First-principles data

When tetragonal Hf8Ru3Au [P4/mmm] is calculated with HSE06, the calculated band gap is 0.00 eV.

When rhombohedral CuWO3 [R-3c] is calculated with r2SCAN, the calculated band gap is 0.00 eV.

We ran PBEsol+DMFT on MoSe2 [P63mc] and found that its calculated band gap is 0.00 eV. Measurements on MoSe2 (2H, P63/mmc) find a band gap of 1.14 eV (single crystal, 300 K, photoluminescence).

When Ruddlesden-Popper Sr3Mo2O7 [I4/mmm] (without spin polarization) is calculated with r2SCAN+rVV10, the calculated band gap is 0.00 eV.

When triclinic C10H20O3S2 [P-1] is calculated with HSE06, the calculated band gap is 5.71 eV.

When tetragonal CdBe4Te5 [I-4m2] is calculated with HSE06, the calculated band gap is 2.52 eV.

When orthorhombic Ag(HF2)2 [Fddd] is calculated with r2SCAN+rVV10, the calculated band gap is 1.28 eV.

When tetragonal ordered Hf0.5Zr1.5P [I4mm] (cell parameters taken from HfTi3P2) is calculated with HSE06, the calculated band gap is 0.00 eV.

When orthorhombic Sc2Pd2AgAu [Amm2] is calculated with r2SCAN, the calculated band gap is 0.00 eV.

When tetragonal CaMnFeNbN4 [P-421m] is calculated with r2SCAN, the calculated band gap is 0.00 eV.

We ran HSE06 on triclinic Co15O28 [P-1] and found that its calculated band gap is 2.05 eV.

We ran HSE06 on CdZnO2 [I-42d] and found that its calculated band gap is 1.44 eV.

We ran HSE06 on orthorhombic Li2Ba4Cd3As6 [Cmcm] and found that its calculated band gap is 0.97 eV.

We ran PBEsol on infinite-layer SrCuO2 [P4/mmm] and found that its calculated band gap is 0.00 eV. As measured, SrCuO2 (phase not stated) has an optical gap of 1.8 eV (charge-transfer gap).

We ran r2SCAN on tetragonal W4Cr [I4/m] and found that its calculated band gap is 0.00 eV.

When ZnGa2O4 [Cmcm] (on the lattice of ZnAl2O4) is calculated with HSE06, the calculated band gap is 4.57 eV.

When Mg3Cd8SnTe12 [P1] (start: r²SCAN) is calculated with GW (G0W0 from r2SCAN), the calculated band gap is 1.39 eV.

When trigonal Pt3Ag2Cu [P-3m1] (uniaxial strain ε = -1% along [11-20]) is calculated with PBEsol, the calculated band gap is 0.00 eV.

When orthorhombic K2PtS2 [Immm] (+3% biaxial strain parallel to (010), zero out-of-plane strain) is calculated with TASK, the calculated band gap is 1.82 eV.

We ran HSE06 on orthorhombic BaSrMgSe3 [Pnma] and found that its calculated band gap is 3.03 eV.

When monoclinic MgCu2Cl6 [C2/m] is calculated with rVV10, the calculated band gap is 0.00 eV.

We ran HSE06 on trigonal Sr3Nb2VO9 [P-3m1] and found that its calculated band gap is 1.05 eV.

When tetragonal TaCuSi2 [P4/nmm] is calculated with r2SCAN, the calculated band gap is 0.00 eV.

We ran HSE06 on trigonal Rb3NiNp2O9 [P-3m1] and found that its calculated band gap is 1.35 eV.

When orthorhombic Li3NbS2Se2 [Cmm2] (+1.6% biaxial strain parallel to (100), zero out-of-plane strain) is calculated with r2SCAN, the calculated band gap is 2.78 eV.

When monoclinic C8H2CdCl2O4 [P21/c] is calculated with HSE06, the calculated band gap is 3.85 eV.

When rhombohedral Na3Dy3HfS8 [R-3m] is calculated with HSE06 (remark: 4f levels left out), the calculated band gap is 2.85 eV.

When monoclinic K2Cr2GeSe6 [C2/m] is calculated with HSE06, the calculated band gap is 1.32 eV.

We ran r2SCAN on orthorhombic CoPt3 [Pmmm] and found that its calculated band gap is 0.00 eV.

We ran r2SCAN on NiPd5 [P-3m1] and found that its calculated band gap is 0.00 eV.

We ran r2SCAN on tetragonal YScPdAg [P4mm] and found that its calculated band gap is 0.00 eV.

We ran r2SCAN+D3(BJ) on monoclinic LiYI4 [P2/m] and found that its calculated band gap is 2.49 eV.